CrNpF6 in R-3, #148 / r2SCAN+U / effective density of valence states at 300 K: 2.5e+21 per cm³ / distance to the next valence band of its spin: 0.13 eV
Sc4Ir2CuZn in R-3m, #166 / r2SCAN / electrons per atom (filled shells, Sc 3d): 1.9 / band centre from the Fermi level (filled shells, Sc 3d): -2.39 eV / electrons per atom (filled shells, Ir 5d): 8.1 / band centre from the Fermi level (filled shells, Ir 5d): -2.93 eV / electrons per atom (filled shells, Cu 3d): 9.7 / band centre from the Fermi level (filled shells, Cu 3d): -3.32 eV
monoclinic FeNbO4 in P2/c, #13, (010) surface, top layer 2 O, then Fe, from the bulk band edges / r2SCAN+U / surface ionization energy: 7.19 eV
C28H14O6 in P2_1/c, #14, pressure: 2 GPa / rVV10 (remark: doubtful: the cell isn't fully relaxed) / volume: 8.9 Å³/atom [experimental value: C28H14O6 (P21/c) at ambient pressure: volume = 10.24 Å³/atom (diffraction)]